Simulation summary

In the lab, LaCuOS (P4/nmm) shows a volume of 17.00 Å³/atom (diffraction). We ran HSE on LaCuOS [P4/nmm, #129] and found that its volume is 17.0 Å³/atom.

When kotoite-type Ni3(BO3)2 is calculated with r2SCAN+U shifted to the HSE06 gap, the refractive index at long wavelengths is 1.86, the electronic permittivity is 3.46, the refractive index at 589 nm is 1.89, the birefringence at long wavelengths is 0.033, the birefringence at 589 nm is 0.037 and the Abbe number is 44.

We ran r²SCAN on Pt2AuGe4 [R-3m, #166] and found that its plasma frequency is 5.45 eV, its rms Fermi velocity is 8.12 ×10⁵ m/s, its resistivity times mean free path is 13.9 ×10⁻¹⁶ Ω m², its lowest plasma frequency is 3.95 eV, its highest plasma frequency is 6.07 eV and its resistivity times mean free path along best axis is 11.4 ×10⁻¹⁶ Ω m².

We ran HSE06+D3(BJ) on Te(Se) (site 3 of 4) in Nb2WReSe8 [Pmm2, #25] (substitution level 1/16) (remark: doubtful: the cells may differ in a second way, such as a distortion that only some of them made, so their differences needn't come from the stated change) and found that its density of states within about 0.4 eV of the Fermi level is 0.190 states/eV per atom, its net spin moment of the cell is 3.607 μB and its largest spin moment on one atom is 0.713 μB.

We ran r2SCAN+rVV10 on C2H2Cl2Cu2N3 [Pnna, #52] and found that its electron density of states mass is 4.0 m_e, its effective density of conduction states at 300 K is 2e+20 per cm³, its distance to the next conduction band of its spin is 0.00 eV, its distance to the conduction bottom of the other spin is 3.08 eV, its hole mass is 3.5 m_e and its hole density of states mass is 3.5 m_e.

When GdTaO4 [I41/a] is calculated with r2SCAN and HSE06, the strongest infrared line is 643 cm-1, the strongest infrared line's intensity is 2658 km/mol, the total infrared intensity is 5645 km/mol and the highest polar longitudinal frequency is 820 cm-1.

When Nb2MoGe2 [P4/mbm, #127] is calculated with r²SCAN, the formation energy is -0.33 eV/atom.

We ran r²SCAN on La4Ir [Cmce, #64] and found that its magnetic moment is 0.14 μB/atom.